crystal, symmetry, system, functional, cell volume per atom [A^3/atom], observed
K2NiF4-type TiSr2O4, -, -, DFT-HSE06, 13.5, volume 13.58 Å³/atom (diffraction)
1T-SnS2, -, -2.25% uniaxial strain along [1-100], PBE+D3(BJ), 22.3, -
Ta4TiN5, #194, -, DFT-r2SCAN, 10.5, -
NaMgMn2Se4, I-4, -, DFT-r2SCAN, 26.7, -
cubic HgF2, -, -1.6% uniaxial strain along [111], DFT-PBEsol, 14.2, unstrained HgF2 (Fm-3m): volume 14.17 Å³/atom (diffraction)
LiAsSe2, Pnma, -, DFT-r2SCAN, 23.7, "LiAsSe2 (Cc): volume 21.74 Å³/atom (100 K, diffraction)"
magnesite (MgCO3), R-3c, -, DFT-PBE, 9.6, volume 9.32 Å³/atom (diffraction)
Mg7CaTe16O40, #16, -, HSEsol, 14.7, -
RbBrF4, #140, -, r²SCAN+rVV10, 18.9, -
2H-ZnS, -, +2.4% uniaxial strain along [0001], Stillinger-Weber (force field), 19.9, unstrained ZnS (P63mc): volume 19.81 Å³/atom (diffraction)
Rh6MgAs4, #187, -, DFT-PBE, 15.5, volume 15.03 Å³/atom (diffraction)
rock-salt YSe, Fm-3m, -, DFT (LDA), 22.4, volume 23.19 Å³/atom (diffraction)